{"compound": "NiInTaSe3 (nickel indium tantalum selenide)", "space_group": "P21/m, no. 11", "method": "r²SCAN", "ε_2^inter(3 eV)": 12, "ε_2^inter(5 eV)": 8.9}
{"compound": "Y5RuRh2", "space_group": "Pbam", "method": "r²SCAN", "lightness in the CIE L*a*b* color space": 78, "redness (a*)": 0.00, "b* value": -1, "C*": 1}
{"compound": "CrVO4-type thallium(III) phosphate", "method": "r²SCAN", "specific heat at constant volume at 298 K [J/g·K]": 0.343}
{"compound": "thallium bismuth sulfide", "space_group": "P63/mmc, no. 194", "method": "r²SCAN", "bulk elastic modulus [GPa]": 46, "lab value": "TlBiS2 (R-3m): bulk modulus = 37.6 GPa"}
{"compound": "Hf-Ag compound HfAg5", "space_group": "C2/m, no. 12", "method": "r²SCAN", "reflectance at 450 nm [%]": 44, "reflectance at 550 nm [%]": 44, "reflectance at 633 nm [%]": 50, "reflectance at 650 nm [%]": 52}
{"compound": "thallium(I) telluride", "space_group": "C2/c, no. 15", "method": "B3LYP", "remark": "it relaxed far from the starting structure", "calculated lowest direct bandgap [eV]": 1.73}
{"compound": "InGaP2 covered by Ho0.8Mg0.2O1.4", "method": "r²SCAN", "remark": "a learned potential made the glass; this method failed its lab check", "density of the insulating layer [g/cc]": 7.789, "gate dielectric optical permittivity ε_opt": 3.687}
{"compound": "KCuZrTe3 (potassium copper zirconium telluride)", "space_group": "P21/m, no. 11", "method": "r2SCAN+rVV10", "mean net atomic charge of K from Bader analysis [e]": 0.80, "mean net atomic charge of Cu from Bader analysis [e]": 0.16, "mean net atomic charge of Zr from Bader analysis [e]": 1.81, "mean net atomic charge of Te from Bader analysis [e]": -0.92}
{"compound": "C14H28N4O18S2V2", "space_group": "P-1, no. 2", "method": "HSE06", "largest magnitude of the magnetisation integrated over one V-centred atomic sphere [μ_B]": 0.71, "largest magnitude of the magnetisation integrated over one O-centred atomic sphere [μ_B]": 0.12}
{"compound": "tin(II) oxide carbodiimide", "space_group": "Pccn, no. 56", "system": "In-on-Sn substitution, host decomposition products as atomic reservoirs", "method": "r2SCAN with HSE06 band edges", "remark": "further charges may be stable", "formation energy with the Fermi level at midgap [eV]": 0.40}
{"compound": "Zn2CdO3", "space_group": "Cmc21", "method": "MACE-MPA-0+D3(BJ) (machine-learned potential)", "volume [A^3/atom]": 13.4}
{"compound": "Cs2RbIrO6", "space_group": "Fm-3m", "method": "PBEsol", "remark": "doubtful", "m_h* (harmonic average over directions) [m₀]": 5.662}
{"compound": "aluminum difluoride", "space_group": "Imma, no. 74", "method": "r²SCAN", "mass density [g/cc]": 2.63, "decomposition energy ΔE_d (compound minus competing phases) [meV atom⁻¹]": 190, "E_coh per atom [eV/atom]": 5.03}
{"compound": "Hf-Al compound Hf4Al3", "space_group": "P6/mmm, no. 191", "method": "r²SCAN", "electric field gradient V_zz at Al [×10²¹ V/m²]": 1.32, "aluminum electric field gradient (EFG) asymmetry parameter": 0.56, "Al quadrupolar coupling magnitude [MHz]": 4.68, "highest NQR transition frequency for Al [MHz]": 1.33}
{"compound": "Sr2Cu4SnGe3", "space_group": "P-4m2", "method": "r²SCAN", "PDOS(E_F) of strontium 4d orbitals per eV per atom of Sr": 0.34, "PDOS(E_F) of copper 3d orbitals per eV per atom of Cu": 0.14, "PDOS(E_F) of tin 5s orbitals per eV per atom of Sn": 0.076, "PDOS(E_F) of tin 5p orbitals per eV per atom of Sn": 0.36, "PDOS(E_F) of germanium 4s orbitals per eV per atom of Ge": 0.049, "PDOS(E_F) of germanium 4p orbitals per eV per atom of Ge": 0.52}
{"compound": "CaGaN (calcium gallium nitride)", "space_group": "P4/nmm, no. 129", "system": "holes", "method": "r2SCAN+SOC", "remark": "The undoped crystal's own electrons and holes change the coefficient by 10 μV/K or more up to 10²¹ per cm³ at 300 K, up to 10²¹ at 600 K and up to 10²¹ at 900 K, and the second set's often at heavier doping and lower temperature too. Those values, of which some even have their sign reversed, hang on the overlap, and on giving electrons and holes the same relaxation time. r2SCAN can close a real gap. HSE06 gives these bands no gap", "S at carrier concentration 1e+18 cm⁻³ and T = 600 K [uV/K]": -11, "S at carrier concentration 1e+19 cm⁻³ and T = 600 K [uV/K]": -11, "S at carrier concentration 1e+20 cm⁻³ and T = 600 K [uV/K]": -11, "S at carrier concentration 1e+21 cm⁻³ and T = 600 K [uV/K]": -12}
{"compound": "La2PbSb", "space_group": "Cmcm", "method": "r2SCAN+rVV10", "volume [A^3/atom]": 34.1}
{"compound": "La2MgIn8", "space_group": "P4/mmm", "method": "Meep, on r2SCAN", "dense L/S contrast of the mask [%]": 93.5, "mask's best-focus shift between two pitches [nm]": 18.0}
{"compound": "BSe", "space_group": "P-3m1", "method": "r2SCAN+rVV10", "d_NN(B–B) [Å]": 1.68, "shortest B–Se bond length [Å]": 2.09}
{"compound": "Ca1 F2 N2 Sr3", "space_group": "R-3m, no. 166", "method": "r²SCAN", "formation energy from the elements [eV/atom]": -2.11}
{"compound": "BaSrRhGe (barium strontium rhodium germanide)", "space_group": "R3m, no. 160", "method": "PBEsol", "direction-averaged ρλ [10⁻¹⁶ Ω m²]": 17.75, "product of resistivity and electron mean free path in the ab plane [10⁻¹⁶ Ω m²]": 12.63, "ρ_0λ along c [10⁻¹⁶ Ω m²]": 93.87, "ν (Hill average)": 0.345}
{"compound": "Ba5Pu2O12 (barium plutonium oxide)", "space_group": "P-1, no. 2", "method": "r2SCAN shifted to the HSE06 gap", "refractive index in the long-wavelength limit": 2.03, "ion-clamped dielectric constant": 4.12, "refractive index n (λ = 589 nm)": 2.11, "optical anisotropy Δn in the long-wavelength limit": 0.039, "birefringence (λ = 589 nm)": 0.044, "Abbe number": 15}
{"compound": "HoAsO4", "space_group": "I41/amd", "method": "r2SCAN+rVV10", "volume [A^3/atom]": 12.8}
{"compound": "Cs3TlV2Br9", "space_group": "C2/m", "method": "r2SCAN+U+rVV10", "total magnetic moment per atom [μB/atom]": 0.00}
{"compound": "Na6CdCl8 (sodium cadmium chloride)", "space_group": "Fm-3m, no. 225", "system": "O-on-Cl substitution, 24e (0.24, 0, 0)", "method": "r2SCAN with HSE06 band edges", "double donor level (2+/+) above E_v [eV]": 0.07, "double donor level (2+/+) below E_c [eV]": 5.52, "donor level (+/0) above E_v [eV]": 1.69, "donor level (+/0) below E_c [eV]": 3.91, "acceptor level (0/−) above E_v [eV]": 2.62, "acceptor level (0/−) below E_c [eV]": 2.97}
{"compound": "As1 Sc4 Te4", "space_group": "I4/m, no. 87", "method": "PBEsol", "volume [A^3/atom]": 25.7}
{"compound": "CeRuB2", "space_group": "Pnma", "system": "(100) surface, ending in Ru over 2 B", "method": "r²SCAN", "Δz of surface Ru (positive away from the slab center) [Å]": -0.31}
{"compound": "ScHfGaGe3 (scandium hafnium gallium germanide)", "space_group": "Amm2, no. 38", "method": "r²SCAN", "mean imaginary dielectric constant ε₂ due to interband transitions at wavelengths of 800 to 2500 nm": 36}
{"compound": "La-Mg-Zn-In compound LaMg2Zn2In2", "space_group": "R-3m, no. 166", "method": "r²SCAN", "calculated band gap [eV]": 0.00}
{"compound": "Ca2SnBi2", "space_group": "P63/mmc", "method": "HSE06", "calculated electronic band gap E_g with SOC included [eV]": 0.00}
{"compound": "MgBeSn2P4 (magnesium beryllium tin phosphide)", "space_group": "I-4, no. 82", "system": "conduction electrons", "method": "HSE06+SOC", "max. power factor/τ (Seebeck magnitude ≥ 100 μV/K, T = 300 K) [×10¹⁰ W/(m K² s)]": 14}
{"compound": "Li4Zn(PO4)2", "space_group": "P21/c", "method": "r²SCAN", "modulus of rigidity [GPa]": 37.1, "tensile modulus [GPa]": 93.5, "Poisson's ratio σ": 0.26, "mass density [g/cc]": 2.91, "bulk modulus (K) [GPa]": 65.3, "universal anisotropic index": 0.24}